Calculated properties

When ScPd<sub>5</sub>Sb in No. 123 is calculated with HSE06 hybrid DFT, the minimum optical phonon frequency ω<sub>min</sub> at the Γ point (imaginary modes negative) is 100.6 cm⁻¹. We ran HSE06 hybrid DFT on SnI2 in C2/m and found that its calculated min. direct gap is 2.39 eV, its calculated band gap with SOC is 2.01 eV and its calculated minimum direct band gap with spin-orbit coupling is 2.26 eV. Experiment gives SnI2 (C2/m) a band gap of 2.4 eV. Experiment gives SnI2 (layered 2H-PbI2 type (1T) monolayer, P-3m1) a band gap of 2.94 eV (monolayer, film, scanning tunnelling spectroscopy). We ran r2SCAN+rVV10 on Ag<sub>3</sub>MnSe<sub>4</sub> in No. 121 and found that its total magnetic moment per atom is 0.25 μB/atom. When p-type conduction in Ba<sub>3</sub>MgGe<sub>2</sub> in No. 72 is calculated with HSE06+SOC, the absolute Seebeck coefficient S(T = 600 K) at doping level N = 1e+18 cm⁻³ is 175 μV/K, the absolute Seebeck coefficient S(T = 600 K) at doping level N = 1e+19 cm⁻³ is 472 μV/K, the absolute Seebeck coefficient S(T = 600 K) at doping level N = 1e+20 cm⁻³ is 293 μV/K and the absolute Seebeck coefficient S(T = 600 K) at doping level N = 1e+21 cm⁻³ is 111 μV/K. When gallium substituting for zirconium next to fluorine substituting for oxygen in baddeleyite (zirconium dioxide) is calculated with HSE06 hybrid DFT (remark: the host may rearrange around F_O–Ga_Zr(+2); the host may rearrange around Ga_Zr(+1)), the complex binding energy (F<sub>O</sub> (q = +1) + Ga<sub>Zr</sub> (q = +1) ⇌ (F<sub>O</sub>-Ga<sub>Zr</sub>) (q = +2), > 0 is attractive) is 0.05 eV. We ran r2SCAN+rVV10 on Sc<sub>4</sub>Te<sub>4</sub>Se in No. 87 and found that its modulus of elasticity in shear is 38 GPa and its Young's modulus (Y) is 93 GPa. We ran r2SCAN meta-GGA on Nd<sub>2</sub>MnGa<sub>6</sub> in No. 225 and found that its D<sub>calc</sub> is 7.23 g/cm^3, its energy above the convex hull of competing phases is -11 meV/atom and its DOS(E<sub>F</sub>) is 0.26 per eV per atom. When ruthenium substituting for iridium (5-fold site) in Ir<sub>5</sub>Ge<sub>7</sub> in No. 107 (1 out of 15) is calculated with vdW-DF-cx (remark: doubtful: it includes the strain energy of another functional's geometry), the energy of substitution is 0.23 eV. When platinum(II) iodide in No. 64 is calculated with HSEsol, the total magnetic moment per atom is 0.00 μB/atom. We ran r2SCAN+SOC on Ag<sub>2</sub>GeSe<sub>2</sub>S in No. 36 (remark: The undoped crystal's own electrons and holes change the coefficient by 10 μV/K or more up to 10¹⁸ per cm³ at 600 K and up to 10¹⁹ at 900 K, and the second set's often at heavier doping and lower temperature too. Those values, of which some even have their sign reversed, hang on the gap, and on giving electrons and holes the same relaxation time. r2SCAN usually makes a gap too narrow. HSE06 gives these bands a gap of 1.05 eV) and found that its intrinsic thermopower at room temperature with a scattering rate proportional to the density of states is -799 μV/K, its intrinsic thermopower at 600 K with a scattering rate proportional to the density of states is -398 μV/K and its intrinsic thermopower at 900 K with a scattering rate proportional to the density of states is -262 μV/K. When GeSeS in No. 14 is calculated with r2SCAN+rVV10, the bulk modulus divided by modulus of rigidity is 1.70, the longitudinal elastic wave velocity (v<sub>l</sub>) is 2.82 km/s, the transverse elastic wave velocity v<sub>t</sub> is 1.62 km/s, the Debye velocity is 1.80 km/s, the Debye temperature θ<sub>D</sub> is 181 K and the κ<sub>min</sub> is 0.39 W m-1 K-1. When Li<sub>2</sub>In<sub>2</sub>GeS<sub>6</sub> in No. 9 is calculated with B3LYP, the cell volume per atom is 24.4 Å3/atom. Measurements on Li2In2GeS6 (Cc) find a volume of 22.29 Å³/atom (296 K, diffraction).